Simulation summary

r2SCAN+rVV10 gives 1T-SiTe2 [P-3m1] a volumetric mass density of 5.62 g cm⁻³, a signed distance to the hull of all other phases (positive above) of 121 meV atom⁻¹, a cohesive energy of 3.24 eV per atom and a DOS at E_F of 0.49 per eV per atom. Experiment gives SiTe2 (phase not stated) a density of 4.39 g/cm³. DFT-r2SCAN gives a hexagonal titanium monophosphide(10-12) slab [P63/mmc] a work function of 3.4 eV. DFT-r2SCAN predicts that the 119Sn Mössbauer spectrum of BaInSn2 [Pnma] has an average Mössbauer isomer shift (IS) referenced to CaSnO3 or SnO2 of 2.24 mm/s. r2SCAN+rVV10 gives trigonal Ni2Te (nickel telluride) [P-3m1] a plasma energy of 3.81 eV, a root mean square (RMS) electron velocity on the Fermi surface of 3.96 ×10⁵ m/s, a product of resistivity and mean free path of 14.2 ×10⁻¹⁶ Ω m², a lowest Drude plasma frequency of 1.45 eV, a maximum Drude plasma frequency of 4.56 eV and a ρ_0λ along the best axis of 10.1 ×10⁻¹⁶ Ω m². r2SCAN+U gives Lu2FeTiO6 [P-1] a zz component of the Ti electric-field-gradient tensor in its principal axis system of -1.89 ×10²¹ V/m², an electric field gradient asymmetry η at the titanium nucleus of 0.60, a Ti NQCC (absolute value) of 11.3 MHz and a highest Ti NQR frequency of 2.32 MHz. r2SCAN+DMFT at 600 K with a fixed double counting gives ScMo3Mn8Al6C6 [Cm] (double counting: fixed, bands: r2scan, kelvin: 600) a relative DMFT spectral weight of the magnetic ions at the poorer gap edge (taken as 0 for no gap or a gap set by a wide band) of 0.00 %. DFT-r2SCAN predicts that trigonal MgRu2O6 (magnesium ruthenium oxide) [P321] has an average second-order on-site IFC of Mg atoms of 206 N/m, an average second-order on-site IFC of Ru atoms of 454 N/m and an average second-order on-site IFC of O atoms of 218 N/m. DFT-HSE06 gives tetragonal Tl2HgSiSe4 [I-42m] (remark: doubtful: it includes the strain energy of another functional's geometry) a heat of formation of -0.5 eV per atom. PET-OMat-S (machine-learned potential) predicts that β-elemental tin (-2.4% strain applied along the [100] axis) (remark: without LO-TO splitting) has a top zone-centre optical mode of 114 cm^-1. In the lab, unstrained Sn (beta-Sn, body-centred tetragonal, I41/amd) shows a highest zone-centre phonon of 125.1 cm⁻¹ (300 K, Raman scattering). r2SCAN+U+rVV10 predicts that cubic Tl6VBr8 (thallium vanadium bromide) [Fm-3m] has an energy above the convex hull of 61 meV atom⁻¹, a volumetric mass density of 5.74 g cm⁻³ and a heat of formation with spin-orbit effects included of -0.879 eV per atom. vdW-DF-cx gives monoclinic La3Y2LuSb3As3 [Cm] an average DOS within approximately ±0.4 eV of the Fermi level of 0.180 states/eV per atom. DFT-r2SCAN gives tetragonal Y-Ru-Ag compound Y2RuAg2 [I4/mmm] an average QTAIM charge of Y of 1.57 e, an average QTAIM charge of Ru of -1.83 e and an average QTAIM charge of Ag of -0.65 e. DFT-PBE gives tetragonal Pb2MnO4 (lead manganese oxide) [P-421c] a cell length a of 13.059 Å and a c of 5.197 Å. As measured, Pb2MnO4 (P-421c) has a = 12.773, c = 5.142 Å (diffraction). DFT-r2SCAN predicts that HfTiInC [P63mc] has a CIELAB lightness of 77, a color coordinate a* of -1, a CIELAB b* (+ yellow, − blue) of 5 and a metric chroma C*_ab of 5. DFT-r2SCAN gives orthorhombic LaY2Ir2PtZn3 [Amm2] a real permittivity ε′ at 633 nm of -4.5 and an imaginary permittivity ε″ at 633 nm of 20. DFT-r2SCAN predicts that tetragonal Cd4OF6 [P42/nmc] (300 K) has a median MFP of heat-carrying phonons of 29 nm, a median group speed of heat-conducting phonon modes of 2.2 km s⁻¹ and a thermal-conductivity-weighted median phonon lifetime of 11 ps.